{"formula": "Mn2Ga9", "sg": "P21/c", "xc": "r2SCAN", "magnetic moment [μB per atom]": 0.0}
{"formula": "NiMg14La", "sg": "Amm2", "xc": "r2SCAN", "electrons per atom (filled shells, La 5d)": 3.5, "band centre from the Fermi level (filled shells, La 5d) [eV]": -1.53, "electrons per atom (filled shells, La 4f)": 0.1, "band centre from the Fermi level (filled shells, La 4f) [eV]": -1.15, "electrons per atom (filled shells, Ni 3d)": 9.1, "band centre from the Fermi level (filled shells, Ni 3d) [eV]": -1.46}
{"formula": "La2Ag2O2TeSe", "sg": "P4mm", "case": "at 300 K", "xc": "r2SCAN", "frequency below which heat is carried (50%) [cm-1]": 96, "frequency below which heat is carried (90%) [cm-1]": 359}
{"formula": "Ag2Au", "sg": "Fddd", "case": "point defect Cu_Au, 1 in 8", "xc": "r2SCAN", "density of states within about 0.4 eV of the Fermi level [states/eV per atom]": 0.273}
{"formula": "Na2HI", "sg": "P4/mmm", "xc": "LDA", "transverse speed of sound in a polycrystal [km/s]": 2.048, "elastic Debye temperature [K]": 229.8}
{"formula": "a-Sn0.57In0.22Zn0.11Ga0.1O1.73", "xc": "r2SCAN+rVV10", "remark": "a learned potential made the glass", "Cahill-Pohl minimum thermal conductivity at 300 K [W/(m K)]": 0.98, "Cahill-Pohl minimum thermal conductivity at high temperature [W/(m K)]": 1.1, "longitudinal speed of sound [km/s]": 5.27, "transverse speed of sound [km/s]": 2.72}
{"formula": "rutile HfO2", "case": "no spin", "xc": "r2SCAN+rVV10", "computed least direct gap [eV]": 4.53, "measured": "HfO2 (monoclinic, P21/c): smallest direct gap = 5.61 eV (powder, 300 K, diffuse reflectance)"}
{"formula": "pyrite-type SiN2", "xc": "r2SCAN", "field gradient Vzz (Si) [×10²¹ V/m²]": 0.099, "field gradient's asymmetry (Si)": 0.00, "field gradient Vzz (N) [×10²¹ V/m²]": 9.64, "field gradient's asymmetry (N)": 0.00, "quadrupole coupling size (N) [MHz]": 4.76, "highest NQR line (N) [MHz]": 3.57}